Computed values

Sn2Ca5P6 in Pbam, orthorhombic / DFT (r2SCAN) / modulus of rigidity: 26.2 GPa / modulus of elasticity in tension: 67.7 GPa / Poisson's coefficient ν: 0.29 / mass density: 3.34 g/cm³ / K: 54.3 GPa / A^U: 2.0
ZnSrGe2 in Cmcm, orthorhombic / DFT (r2SCAN) / modulus of rigidity: 30.9 GPa / modulus of elasticity in tension: 78.5 GPa / Poisson's coefficient ν: 0.27 / mass density: 5.61 g/cm³ / K: 56.5 GPa / A^U: 1.3
Sc5Sn3Si in P63/mcm / DFT (r2SCAN) / modulus of rigidity: 55.0 GPa / modulus of elasticity in tension: 133 GPa / Poisson's coefficient ν: 0.21 / mass density: 5.13 g/cm³ / K: 76.2 GPa / A^U: 0.03
Sr6RhAu in C2/m / r2SCAN+rVV10 / modulus of rigidity: 9.7 GPa / modulus of elasticity in tension: 24.5 GPa / Poisson's coefficient ν: 0.26 / mass density: 4.00 g/cm³ / K: 16.8 GPa / A^U: 0.69
Ti10CuSn6 in P-31m / DFT (r2SCAN) / modulus of rigidity: 45.1 GPa / modulus of elasticity in tension: 119 GPa / Poisson's coefficient ν: 0.32 / mass density: 6.60 g/cm³ / K: 111 GPa / A^U: 2.6
AgB2AsO6 in C2/c, monoclinic / r2SCAN+rVV10 / modulus of rigidity: 24.4 GPa / modulus of elasticity in tension: 62.0 GPa / Poisson's coefficient ν: 0.27 / mass density: 4.28 g/cm³ / K: 39.5 GPa / A^U: 1.8
Sc2TeSe2 in C2, monoclinic / r2SCAN+rVV10 / modulus of rigidity: 34 GPa / modulus of elasticity in tension: 83 GPa
HgNaSb in P63mc, hexagonal / DFT (r2SCAN) / modulus of rigidity: 21 GPa / modulus of elasticity in tension: 53 GPa
Bi2Ge2S5 in Pnma, orthorhombic / r2SCAN+rVV10 / modulus of rigidity: 16 GPa / modulus of elasticity in tension: 40 GPa
spinel Sc2ZnS4 / DFT (r2SCAN) / modulus of rigidity: 37.1 GPa / modulus of elasticity in tension: 96.8 GPa / Poisson's coefficient ν: 0.30 / mass density: 3.26 g/cm³ / K: 82.3 GPa / A^U: 0.28
SbAsO3 in P21/c / r2SCAN+rVV10 / modulus of rigidity: 10 GPa / modulus of elasticity in tension: 25 GPa
Ga3IrTm2 in Cm, monoclinic / DFT (r2SCAN) / modulus of rigidity: 47 GPa / modulus of elasticity in tension: 121.6 GPa
MoWV2 in Fm-3m, cubic / DFT (r2SCAN) / modulus of rigidity: 63 GPa / modulus of elasticity in tension: 175 GPa
BaMg(CO3)2 in R-3c / DFT (r2SCAN) / modulus of rigidity: 28.8 GPa / modulus of elasticity in tension: 76.7 GPa / Poisson's coefficient ν: 0.33 / mass density: 3.83 g/cm³ / K: 64.9 GPa / A^U: 3.6; vs experiment: bulk modulus = 66.2 GPa (single crystal, single-crystal X-ray diffraction in a diamond-anvil cell); BaMg(CO3)2 (norsethite, R32): density = 3.837 g/cm³
FeV12Si3 in Pmmm, orthorhombic / DFT (r2SCAN) / modulus of rigidity: 100 GPa / modulus of elasticity in tension: 257 GPa / Poisson's coefficient ν: 0.28 / mass density: 6.15 g/cm³ / K: 197 GPa / A^U: 0.08
Ti4RhN3 in P63/mmc, hexagonal / DFT (r2SCAN) / modulus of rigidity: 97 GPa / modulus of elasticity in tension: 258 GPa
GaPt2Ca2Ge3 in Cm, monoclinic / DFT (r2SCAN) / modulus of rigidity: 34.7 GPa / modulus of elasticity in tension: 88.7 GPa / Poisson's coefficient ν: 0.28 / mass density: 8.28 g/cm³ / K: 51.9 GPa / A^U: 2.5
AlPO4 in I-4, tetragonal / r2SCAN+rVV10 / modulus of rigidity: 23 GPa / modulus of elasticity in tension: 51 GPa; vs experiment: AlPO4 (berlinite, P3121): shear modulus = 33 GPa (single crystal, 298 K, isotropic average)
Ca3InGa2 in P4/mmm / DFT (r2SCAN) / modulus of rigidity: 26.9 GPa / modulus of elasticity in tension: 66.2 GPa / Poisson's coefficient ν: 0.23 / mass density: 4.05 g/cm³ / K: 40.7 GPa / A^U: 2.0
ScNaTe2 in P-3m1, trigonal / DFT (r2SCAN) / modulus of rigidity: 22 GPa / modulus of elasticity in tension: 55 GPa
In2Au2CaBa in P-3m1, trigonal / DFT (r2SCAN) / modulus of rigidity: 15.9 GPa / modulus of elasticity in tension: 42.9 GPa / Poisson's coefficient ν: 0.35 / mass density: 8.05 g/cm³ / K: 45.0 GPa / A^U: 0.99
InZrMg in Amm2, orthorhombic / DFT (r2SCAN) / modulus of rigidity: 52.0 GPa / modulus of elasticity in tension: 128 GPa / Poisson's coefficient ν: 0.23 / mass density: 5.85 g/cm³ / K: 77.6 GPa / A^U: 0.57
RhCuSr2O5 in Cmc21, orthorhombic / DFT (r2SCAN) / modulus of rigidity: 50.1 GPa / modulus of elasticity in tension: 129 GPa / Poisson's coefficient ν: 0.29 / mass density: 6.02 g/cm³ / K: 95.7 GPa / A^U: 0.36
MoCrGaO6 in P42nm, tetragonal / r2SCAN+U / modulus of rigidity: 107 GPa / modulus of elasticity in tension: 276 GPa / Poisson's coefficient ν: 0.29 / mass density: 5.60 g/cm³ / K: 221 GPa / A^U: 1.6